According to r2SCAN+rVV10, As4 Ge1 Hg2 Sn1 (space group No. 82) has a N_5d(E_F) of Hg in states/(eV·Hg atom) of 0.001, a N_5s(E_F) of Sn in states/(eV·Sn atom) of 0.00, a N_5p(E_F) of Sn in states/(eV·Sn atom) of 0.001, a N_4s(E_F) of Ge in states/(eV·Ge atom) of 0.00, a N_4p(E_F) of Ge in states/(eV·Ge atom) of 0.00 and a N_4s(E_F) of As in states/(eV·As atom) of 0.00.
At the HSE12s level, MnS (space group P63mc) (remark: not the ground state) shows a total magnetic moment per atom of 2.50 Bohr magnetons per atom.
According to r²SCAN, Co1 Nb1 Rh1 Ru1 (space group No. 47) has a C44 of 174 GPa, a C55 of 153 GPa and a C66 of 158 GPa.
According to r²SCAN, Ir1 Nb1 Rh1 Zn1 (space group No. 119) has an unscreened plasma frequency of 5.14 eV, an rms Fermi velocity ⟨v_F²⟩^(1/2) of 6.84 ×10⁵ m/s, a figure of merit ρ_0λ of 13.1 ×10⁻¹⁶ Ω m², a smallest intraband plasma frequency of 3.08 eV, a Drude plasma energy (maximum over directions) of 7.76 eV and a resistivity–mean free path product along the best axis of 5.72 ×10⁻¹⁶ Ω m².
At the r2SCAN+rVV10 shifted to the HSE06 gap level, CsRb3K2As2 (space group P3m1) shows a calculated absorption onset relative to the band gap of 0.32 eV, a direct absorption onset at α = 10 μm⁻¹ of 1.79 eV, a direct absorption coefficient at 589 nm of 34 per μm and an ideal solar cell efficiency for a 0.5 μm thick absorber with direct absorption only of 14.0 %.
According to r2SCAN+rVV10, C₃₂H₂₀Co₂N₂O₈ (space group No. 12) has a C44 of 5.1 GPa, a C55 of 22.5 GPa, a C66 of 4.4 GPa, a C15 of -1.3 GPa, a C25 of -6.4 GPa and a C35 of 12.5 GPa.
According to r²SCAN, Sr2MgAl3 (space group Cm) has a V/N of 26.9 Å^3/atom. When Sr2MgAl3 (P63/mmc) is measured, the volume is 29.69 Å³/atom (293 K, diffraction).
According to r²SCAN, Ir2TiSi (space group Cmcm) has a C11 of 333 GPa, a C12 of 163 GPa, a C13 of 180 GPa, a C22 of 353 GPa, a C23 of 215 GPa and a C33 of 485 GPa.
According to r²SCAN, Al1 Lu1 Nb2 O8 (space group No. 8) (in the LuGaNb₂O₈ lattice) has a wavenumber of the lowest-lying optical phonon at the Brillouin zone centre (negative if imaginary) of 88.00 cm^-1, a ⟨ε_∞⟩ of 4.001 and an isotropically averaged refractive index n(λ → ∞) of 2.000.
At the HSE level, the tetragonal AgInS₂(110)/tetragonal ZnSnAs₂(110) interface (remark: not checked against measurements) shows a band offset VBM(AgInS₂) − VBM(ZnSnAs₂) of -0.94 eV and a band offset CBM(AgInS₂) − CBM(ZnSnAs₂) of -0.14 eV.
At the r²SCAN level, Ba2 F1 O3 Sc1 (space group No. 107) shows an electric field gradient V_zz at Sc of 4.54 ×10²¹ V/m², an asymmetry parameter of the electric field gradient at Sc of 0.00, a magnitude of C_Q(Sc) of 24.1 MHz, a highest ν_NQR(Sc) of 5.17 MHz, an electric field gradient V_zz at F of 0.24 ×10²¹ V/m² and an asymmetry parameter of the electric field gradient at F of 0.00.
According to r²SCAN, Ca2RhPtZn (space group Imm2) has a N_3d(E_F) of Ca in states/(eV·Ca atom) of 0.20, a N_4d(E_F) of Rh in states/(eV·Rh atom) of 0.39, a N_5d(E_F) of Pt in states/(eV·Pt atom) of 0.15 and a N_3d(E_F) of Zn in states/(eV·Zn atom) of 0.012.
According to r²SCAN, TaMn2Pt9 (space group P4/mmm) has a heat of formation of -0.62 eV atom⁻¹.
According to r²SCAN, the neutral Va_{V} defect in B2 Ir1 V2 (space group No. 58) (4g site at (0.32, 0.87, 0), under V-rich conditions) has an E_form of 3.04 eV.
According to the learned potential PET-OMat, at its own relaxed structure and not DFT's, Ce5 Ni3 Sr1 (space group No. 63) has an equilibrium volume predicted by a machine-learned interatomic potential of 24.91 Å^3/atom, a formation energy from a machine learning potential at its own optimized geometries of -0.146 eV atom⁻¹ and a MLIP energy above competing phases (MLIP-relaxed structures) of 100 meV/atom.
According to r²SCAN, FePt2Zn (space group I4/mmm) has a N(E_F) with SOC of 0.25 per eV per atom and a cohesive energy per atom with spin-orbit coupling (SOC) of 4.56 eV atom⁻¹.